[GW (G0W0@r2SCAN)] Ba₄Cu₂Sc₂O₉ [Fmmm]: QP renormalization factor Z_VBM = 0.66, quasiparticle weight at the conduction band minimum = 0.68
[r2SCAN] Ti₃SbN [Cmcm]: N 2p electron count per atom (filled states) = 4.2, occupied N 2p band centre relative to E_F = -5.43 eV
[r2SCAN] Yb₂AlSi₂ [P4/mbm]: interband part of Im ε(ω) at a photon energy of 3 eV = 19, interband part of Im ε(ω) at a photon energy of 5 eV = 7.4
[CHGNet 0.3.0 (machine-learned potential)] KPrS₂ [R-3m]: second-order elastic constant C44 = 13.29 GPa, Hill-averaged Poisson ratio = 0.319, polycrystalline longitudinal sound velocity = 3.650 km s⁻¹, polycrystalline transverse sound velocity = 1.883 km s⁻¹, Debye temperature (elastic) = 204.8 K
[PBEsol] γ-WO₃, under uniaxial strain of +1% in the [010] direction (remark: doubtful: the cells may differ in a second way, such as a distortion that only some of them made, so their differences needn't come from the stated change): a-axis lattice constant = 7.433 angstrom, cell parameter along the c axis = 10.74 angstrom, min. W–1NN distance = 1.770 angstrom, largest W–ligand distance in the first coordination shell = 2.123 angstrom, mean lateral strain ε_lat = -0.611 % [measured: WO3 (monoclinic, P21/c): a = 7.297, b = 7.528, c = 7.68 Å (powder, P21/n setting, XRD Rietveld refinement, on the paper's own axes)]
[AM05] β-Nb₂C [P-31m]: density of states N(E) averaged over approximately E_F ± 0.2 eV = 0.468 states/eV per atom
[r2SCAN] BaIn₂ [P6₃/mmc] (remark: metallic, and in good metals electrons carry most of the heat): bulk/shear modulus ratio = 1.34, speed of longitudinal sound waves = 3.31 km s⁻¹, transverse acoustic velocity = 2.03 km s⁻¹, Debye velocity = 2.24 km s⁻¹, Debye temperature = 207 K, κ_ph,min = 0.40 W/m-K
[r2SCAN] ScZrNiIr [F-43m]: electronic DOS at the Fermi energy = 0.70 per eV per atom
[r2SCAN+rVV10] Re₂C [P6₃/mmc]: second-order elastic constant C33 = 1012 GPa, second-order elastic constant C44 = 272 GPa, second-order elastic constant C66 = 271 GPa
[r2SCAN] V5W4Mn [P4/mmm]: calculated density = 12.2 g/cm³
[r2SCAN+rVV10 shifted to the HSE06 gap] K4NiAs2 [R-3m]: calculated absorption onset relative to the band gap = 0.11 eV, direct absorption onset at α = 10 μm⁻¹ = 2.06 eV, limiting efficiency of a 0.5-micrometre-thick solar cell based on the direct absorption spectrum = 25.4 %
[SevenNet-l3i5+D3(BJ) (machine-learned potential)] KZrSe₂F [P2₁/m]: polycrystalline shear modulus in the Voigt-Reuss-Hill approximation = 12.11 GPa, Young's modulus E in the Hill approximation = 30.86 GPa, Hill-averaged Poisson ratio = 0.275, polycrystalline longitudinal sound velocity = 3.079 km s⁻¹, polycrystalline transverse sound velocity = 1.717 km s⁻¹, Debye temperature (elastic) = 195.1 K